{"compound": "CoMg2Ca", "space_group": "Cmcm, No. 63", "method": "PBEsol", "heat of formation [eV/atom]": 0.1}
{"compound": "NbTaAg2Te5", "space_group": "Cmc21, No. 36", "method": "r2SCAN+rVV10", "heat of formation [eV/atom]": -0.2}
{"compound": "Fe2SrB6", "space_group": "Immm, No. 71", "method": "r2SCAN", "heat of formation [eV/atom]": -0.3}
{"compound": "SnPb2BaS4", "space_group": "Imma, No. 74", "method": "r2SCAN+rVV10", "heat of formation [eV/atom]": -1.0}
{"compound": "La5YCu6", "space_group": "Immm", "method": "r2SCAN", "heat of formation [eV/atom]": -0.1}
{"compound": "Be4B", "space_group": "P4/nmm, No. 129", "method": "rVV10", "heat of formation [eV/atom]": 0.0, "observed": "formation enthalpy -0.163 eV/atom (298 K)"}
{"compound": "MoW2Se2S4", "space_group": "P-6m2, No. 187", "method": "r2SCAN+rVV10", "heat of formation [eV/atom]": -0.8}
{"compound": "Ti3Cu2In3", "space_group": "P-62m", "method": "SevenNet-l3i5 (machine-learned potential)", "heat of formation [eV/atom]": -0.1}
{"compound": "BaKBO3", "space_group": "C2/m, No. 12", "method": "PBEsol+D3(BJ)", "remark": "doubtful: it includes the strain energy of another functional's geometry", "heat of formation [eV/atom]": -2.6}
{"compound": "TiNb2Au", "space_group": "P4mm", "method": "r2SCAN", "heat of formation [eV/atom]": -0.2}
{"compound": "ZrSc2As", "space_group": "Cmcm, No. 63", "method": "r2SCAN", "heat of formation [eV/atom]": -0.7}
{"compound": "La2Zr2O7", "space_group": "Fd-3m", "method": "r2SCAN", "heat of formation [eV/atom]": -3.8, "observed": "formation enthalpy -4102 kJ/mol (powder, 298 K, high-temperature oxide melt drop solution calorimetry)"}
{"compound": "SnU3Rb2S8", "space_group": "R3m, No. 160", "method": "r2SCAN+rVV10", "heat of formation [eV/atom]": -1.5}
{"compound": "LiCaBr3", "space_group": "R3c", "method": "r2SCAN", "heat of formation [eV/atom]": -2.2}
{"compound": "stannite ZnCu2GeSe4", "method": "r2SCAN", "heat of formation [eV/atom]": -0.4}
{"compound": "Tl2MgPo2", "space_group": "Ibam, No. 72", "method": "r2SCAN+rVV10", "heat of formation [eV/atom]": -0.4}